Computed values

| Crystal | Symmetry | System | measured | Method | Remark | Result |
|---|---|---|---|---|---|---|
| Al9 Ir3 Zr2 | No. 63 | Ir-193 Moessbauer spectrometry | - | r2SCAN | - | mean isomer shift δ with respect to metallic iridium 0.39 mm/s |
| CeIrAlH2 | P63/mmc | - | - | r2SCAN | - | bulk elastic modulus 96 GPa |
| B2 Ca1 La1 Pd2 Pt6 | No. 191 | - | - | r2SCAN | - | E$_{form}$ -0.77 eV per atom |
| Rh3 W1 (1 0 0) surface | No. 59 | 4.3-Å-thick slab | - | r2SCAN | - | DOS within ~0.2 eV of E$_{F}$ 1.282 states/eV per atom |
| Cd1 La1 O1 Sb1 | No. 129 | - | - | r2SCAN | - | E$_{hull}$ 0.0 meV/atom; cohesive energy per atom 4.52 eV per atom; crystal density 6.98 g/cm^3; DFT+SOC formation energy -1.919 eV per atom |
| Cu1 Pd3 | No. 139 | - | - | r2SCAN | - | palladium 4d occupation number per atom 9.3; normalized first moment of the occupied Pd 4d projected density of states about E$_{F}$ -2.62 eV; copper 3d occupation number per atom 9.8; normalized first moment of the occupied Cu 3d projected density of states about E$_{F}$ -1.96 eV |
| Ag1 Ti2 | No. 139 | - | formation enthalpy -6.901 kJ/mol (powder, direct synthesis calorimetry) | PBE+D3 | - | E$_{form}$ -0.06 eV per atom |
| L10 NiFe | No. 123 | (110) plane strained biaxially by +1% | - | EAM (force field) | - | frequency of the lowest Γ-point optical mode (negative values denote imaginary frequencies) 320.7 cm-1 |
| Mg7 Zn3 | No. 186 | - | - | r2SCAN | - | hyperbolic spectral bandwidth Δ(ħω) 0.00 eV; absorptive part ε$_{2}$ of the interband dielectric function averaged from 800 to 2500 nm 85 |
| Ga1 Ru3 Y2 | No. 194 | - | - | r²SCAN+SOC | - | spin part of the magnetisation 0.23 T |
| In2Al3PAs4 | I-4m2 | +3.6% shear strain between [001] and [100] | - | r2SCAN | - | calculated bandgap energy 1.41 eV |
| Hg1 Mg24 O32 Zn7 | No. 111 | pH: 7 | - | a Pourbaix diagram (r²SCAN, with tabulated energies of ions and oxides) | - | thermodynamic driving force for aqueous decomposition at pH 7 and a potential of 1.23 V 0.37 eV per atom; fraction of non-O, non-H atoms dissolved or released as gas at pH 7 and 1.23 V 100 %; Pilling–Bedworth ratio for the O-containing solids formed at pH 7 and 1.23 V 0.0 |
| In1 S1 Sc3 | No. 62 | - | - | r2SCAN | - | worst-axis ρ$_{0λ}$ 123 ×10⁻¹⁶ Ω m² |
| Ba1 F5 Ga1 | No. 4 | - | - | r2SCAN | - | barium 5p occupation number per atom 5.9; barycentre of the filled part of the Ba 5p band referenced to the valence band edge E$_{v}$ -8.51 eV; gallium 4s occupation number per atom 0.4; barycentre of the filled part of the Ga 4s band referenced to the valence band edge E$_{v}$ -4.87 eV; gallium 4p occupation number per atom 0.6; barycentre of the filled part of the Ga 4p band referenced to the valence band edge E$_{v}$ -2.97 eV |
| CsMg4Mn6O15 | Im-3m | - | - | r²SCAN+U | - | nearest-neighbour Mn–O distance 1.92 Å; nearest-neighbour Mg–O distance 2.09 Å; nearest-neighbour Cs–O distance 3.18 Å |
| Sr2HgGe | Fm-3m | - | - | HSE06 | without spin-orbit coupling | calculated bandgap energy 0.23 eV |